Calculated properties

compound  symmetry  system  theory  remark  result  expt.
intermetallic Zr7Zn  P4/mmm  -  r2SCAN meta-GGA  -  absorptive part of the interband relative permittivity at 0.5 eV 107; absorptive part of the interband relative permittivity at 0.75 eV 67; absorptive part of the interband relative permittivity at 1 eV 53; absorptive part of the interband relative permittivity at 1.25 eV 45; absorptive part of the interband relative permittivity at 1.5 eV 36; absorptive part of the interband relative permittivity at 2 eV 22  -
Hf2ZrSnN (hafnium zirconium tin nitride)  Cmcm  -  r2SCAN meta-GGA  -  mean Bader effective charge Q_B of Hf 1.24 e; mean Bader effective charge Q_B of Zr 1.19 e; mean Bader effective charge Q_B of Sn -1.68 e; mean Bader effective charge Q_B of N -1.99 e  -
Ba8Br4NP3  R-3m  -  r²SCAN+rVV10  -  ab-plane hole mass 5.3 mₑ; m_h* along c 18 mₑ  -
Rb2Sn2O3  R-3m  holes  r²SCAN + SOC  -  Seebeck coefficient at room temperature and a carrier concentration of 1e+18 cm⁻³ 321 uV/K; Seebeck coefficient at room temperature and a carrier concentration of 1e+19 cm⁻³ 143 uV/K; Seebeck coefficient at room temperature and a carrier concentration of 1e+20 cm⁻³ 42 uV/K  -
As4Be3K2Si  C222  -  r2SCAN meta-GGA  -  shear modulus 24.3 GPa; tensile modulus 60.8 GPa; Poisson coefficient 0.25; theoretical density 3.52 g/cm³; bulk modulus (K) 39.3 GPa; universal anisotropic index 1.6  -
Rb5SmO4  Pmmn  -  r²SCAN+rVV10  4f levels left out  E above hull 28 meV atom⁻¹; theoretical density 4.24 g/cm³  -
CrNi12Ge3  P4/mmm  -  r2SCAN meta-GGA  -  net spin moment 0.1 μB per atom  -
V2MoPt  P4/mmm  -  r2SCAN meta-GGA  -  shear modulus 83.6 GPa; tensile modulus 222 GPa; Poisson coefficient 0.33; theoretical density 11.3 g/cm³; bulk modulus (K) 214 GPa; universal anisotropic index 0.66  -
Sb(SO4)(OH)·H2O  P21/c  -  r²SCAN+rVV10  -  atomic volume 11 A^3/atom  -
SrSe (strontium selenide)  P63/mmc  -  r²SCAN+rVV10  -  E above hull 96 meV atom⁻¹; cohesive energy E_c 4.62 eV/atom; theoretical density 4.49 g/cm³  SrSe (Fm-3m): cohesive energy = 191 kcal/mol (298 K), density = 4.54 g/cm³
ordered ZnGe0.5Si0.5As2  I-4  -  r2SCAN meta-GGA  -  ab-plane hole mass 0.38 mₑ; m_h* along c 0.32 mₑ  -
BiInO3 (bismuth indium oxide)  Pna21  +1.2% isotropic strain within the (001) plane  DFT (PBEsol)  -  static dielectric constant κ 41  BiInO3 (Pnma): static permittivity = 45 (film, impedance analyser)
AlSb (110) [F-43m] covered by Co (0001) [P63/mmc]  -  -  r²SCAN+rVV10  -  minimum interfacial distance 2.41 angstrom; dipole-induced potential shift at the interface 0.586 eV  -
ordered Al0.6Ga0.4P0.2As0.8  Imm2  -  GFN1-xTB (tight binding)  -  atomic volume 22 A^3/atom  -
BCuHg2S4  I-4  -  HSE06 + SOC  -  Seebeck coefficient α at 900 K without doping -474 uV/K  -
wurtzite AlN  P63mc  interstitial H next to interstitial H  r2SCAN meta-GGA  -  ε(+2/0) − E_v 1.66 eV; ε(0/-2) − E_v 3.61 eV  -
glassy Hf21.4Al14.3O64.3  -  -  r²SCAN+rVV10  a learned potential made the glass  harmonic c_V at 100 K 0.127 kJ/(kg K); harmonic c_V at 150 K 0.199 kJ/(kg K); harmonic c_V at 200 K 0.259 kJ/(kg K); harmonic c_V at 250 K 0.306 kJ/(kg K); harmonic c_V at room temperature 0.341 kJ/(kg K); harmonic c_V at 400 K 0.388 kJ/(kg K)  -
Pt3AuZn4  P4/mmm  -  r2SCAN meta-GGA  metallic, and in good metals electrons carry most of the heat  electronic part of the thermal conductivity at room temperature derived from the electrical resistivity via the W–F law 110 W m-1 K-1; K/G 3.23; v_l 4.07 km s⁻¹; transverse speed of sound 1.91 km s⁻¹; average sound velocity 2.15 km s⁻¹; θ_D 262 K; κ_min 0.74 W m-1 K-1  -
(010)-oriented ordered Cs0.5Rb0.5InO surface  Cm  t_film = 7.1 Å  r²SCAN+D3(BJ)-ATM  doubtful: the cells may differ in a second way, such as a distortion that only some of them made, so their differences needn't come from the stated change  surface ionization energy 3.4 eV  -
CuHg2AlTe4 (copper mercury aluminum telluride)  Pmn21  -  r²SCAN and r²SCAN+rVV10  -  electronic contribution to the dielectric constant 10.7; ionic dielectric constant 4.71; RI 3.27; double refraction 0.083; R (below E_g) 0.282; α_e 44.6 Å³ per formula unit  -
Mg3CoBr8 (magnesium cobalt bromide)  R-3m  -  HSE06 hybrid DFT  -  theoretical minimum vertical gap between the valence and conduction bands 3.77 eV  -
intermetallic BaMgZn2Al2  P-3m1  -  r2SCAN meta-GGA  -  CIE L* 84; a* (CIELAB colour) -2; CIE b* -1; CIELAB chroma 2  -
intermetallic Nb2VFe3  R-3m  -  r2SCAN meta-GGA  -  average Bader volume of Nb 15.5 Å3; average Bader volume of V 11.4 Å3; average Bader volume of Fe 13.6 Å3  -
intermetallic NbMo4  C2/m  -  r2SCAN meta-GGA  -  unscreened plasma energy of the conduction electrons 7.79 eV; lowest unscreened intraband plasma energy over electric-field directions 7.73 eV; lowest plasmon energy 11.18 eV; plasmonic figure of merit −ε′/ε″ at 633 nm 0.03; solar-weighted absorptance of an optically thick sample 33 %; luminous transmittance of a 10 nm thick film 14 %  -
CoNSe  C2/m  -  r²SCAN+rVV10  -  minimum N–N interatomic distance 1.09 angstrom; shortest Co–Se distance 2.34 angstrom  -
intermetallic Ti2MnFe  P4/mmm  -  r2SCAN meta-GGA  -  N(E_F) 0.61 per eV per atom  -
Li2CdSnS4 (lithium cadmium tin sulfide)  Pmn21  -  r2SCAN meta-GGA  -  highest polar LO phonon frequency 418 cm-1  -
BrCl5CsGaGe  P1  -  DFT (PBEsol)  -  lowest q = 0 optical phonon frequency ν_opt (minus sign if imaginary) 29.25 cm-1; mean clamped-ion dielectric constant 3.237; static refractive index n(0) averaged over directions 1.799  -
Cs4TlPb3F12  Im-3m  -  r2SCAN meta-GGA  -  CIE L* 25; a* (CIELAB colour) -4; CIE b* -6; CIELAB chroma 7  -
C6H12CaCoO12  C2/c  -  r²SCAN+U+rVV10 shifted to the HSE06 gap  -  energy at which direct absorption first reaches 1 per micrometre 5.41 eV; theoretical blueshift of the absorption onset from the bandgap 0.49 eV; energy at which direct absorption first reaches 10 per micrometre 6.73 eV; α at 589 nm (direct transitions only) 0.00 per μm; theoretical maximum power conversion efficiency of a 0.5 μm thick solar cell from direct absorption 0.0 %  -
intermetallic Ni7Al  Fm-3m  -  r2SCAN meta-GGA  -  relative change in magnetic moment per unit volumetric strain, (dM/M)/(dV/V) 1.04; bulk modulus (K) 206 GPa  -
TaC on top of GaN (0001)  -  -  r²SCAN with HSE06 band edges  this method failed its lab check  electron Schottky barrier 1.07 eV; hole Schottky barrier 2.08 eV  -